rev-vdW-DF2 predicts that Sn2SeS in Pmc2_1 has a theoretical band gap of 0.6 eV.
hybrid DFT (HSE06) predicts that NaTaS3 in Cmcm has a theoretical band gap of 0.5 eV.
hybrid DFT (HSE06) gives CdI2-type MgBr2 a theoretical band gap of 5.6 eV. When MgBr2 (P-3m1) is measured, the band gap is 8.2 eV.
DFT (r2SCAN) predicts that ScGa3O6 in Pna2_1 has a theoretical band gap of 3.9 eV.
DFT (PBE) predicts that Pb3(PO4)2 in Cm has a theoretical band gap of 3.4 eV.
DFT (PBE) predicts that CaBe2As2 in P-3m1 has a theoretical band gap of 0.7 eV.
hybrid DFT (HSE06) gives UOTe in P4/nmm a theoretical band gap of 0.0 eV. In the lab, UOTe (P4/nmm) shows a band gap of 0 eV (a metal, no gap).
LAK predicts that Ag3Pb in Pm-3m has a theoretical band gap of 0.0 eV.
hybrid DFT (HSE06) predicts that TlCa(NO2)3 in Cm has a theoretical band gap of 4.2 eV.
hybrid DFT (HSE06) gives LiMnBr4 in P21/c a theoretical band gap of 1.1 eV.
hybrid DFT (HSE06) predicts that PbICl in P4/nmm has a theoretical band gap of 3.5 eV.
PBE0@PBE predicts that wurtzite MgTe in P6_3mc ((0001)-plane biaxial strain: -1.2%) has a theoretical band gap of 4.0 eV. Experimentally, unstrained MgTe (β, wurtzite, P63mc) has a band gap of 3.49 eV (direct).